Simulation summary

Compound  Space group  System  Theory  Remark  Result  experimental value
L11 PtCu  R-3m  +4.5% uniaxial strain along [0001]  GGA-PBEsol  doubtful  DOS within ~0.2 eV of E_F 0.407 states/eV per atom  -
GaBAs2  P-4m2, No. 115  -2% biaxial strain in the (001) plane  GGA-PBEsol  -  strain perpendicular to the (001) plane 1.392 %  -
SnHfSe2Te2  Pm, No. 6  2D sheet, 1 layer  PBE+D3(BJ)  -  cleavage energy E_cl 0.4 J/m2  -
Ti2ScYO6  P-3m1, No. 164  -  MACE-MPA-0 (machine-learned potential)  -  elastic constant C44 67.59 GPa; isotropic Poisson ratio (VRH) 0.360; longitudinal wave velocity of the polycrystalline aggregate 7.505 km/s; shear sound speed (polycrystalline) 3.508 km/s; Debye temperature from elastic constants 509.4 K  -
BiLu3O6  Cmc2_1, No. 36  -  r²SCAN  -  calculated band-gap energy 2.1 eV  -
rock-salt PbTe  Fm-3m  +0.5% biaxial strain in the (001) plane  GGA-PBE  -  V/N 36 Å^3/atom  unstrained PbTe (Fm-3m): volume 33.73 Å³/atom (diffraction)
GaTlRh2  P6_3/mmc, No. 194  -  r²SCAN  -  ρ_calc 11.79 g/cc; cohesive energy 4.16 eV/atom; electronic DOS g(E_F) 0.50 per eV per atom  -
CuIr3  P-6m2, No. 187  -  PET-OMAD-S (machine-learned potential)  -  V/N 14 Å^3/atom  -
La2Ge2Br  R-3m  -  r²SCAN+rVV10  -  V/N 27 Å^3/atom  -
Mn(NH3)Se  P21/m  -  r²SCAN+rVV10  -  calculated lowest direct bandgap 2.41 eV  -
YNiTl  P-62m  -  r²SCAN  -  V/N 20 Å^3/atom  -
SiC  P-6m2, No. 187  -1% biaxial strain in the (0001) plane  rev-vdW-DF2  -  bulk elastic modulus 103 GPa  unstrained SiC (zinc-blende (B3, 3C), F-43m): bulk modulus 221 GPa (powder, 300 K, in situ synchrotron XRD)
CaAu2O4  I41/a  -  r²SCAN  -  V/N 13 Å^3/atom  volume 12.86 Å³/atom (diffraction)
Sn2Ru3Ti  P-3m1, No. 164  -  r²SCAN  -  ρ_calc 10.40 g/cc; cohesive energy 5.46 eV/atom  -
GaInScN3  P3m1, No. 156  -  GGA-PBEsol  -  V/N 11 Å^3/atom  -
TaCu3Se3S  R3m, No. 160  -  GGA-PBEsol  -  ρ_calc 6.254 g/cc; average nearest-neighbor distance ⟨d_NN⟩ 2.351 Å; a-axis length 7.769 Å; c lattice constant 9.760 Å; mean interatomic distance between sulfur and its 4 nearest neighbouring atoms 2.301 Å; mean interatomic distance between selenium and its 4 nearest neighbouring atoms 2.440 Å  -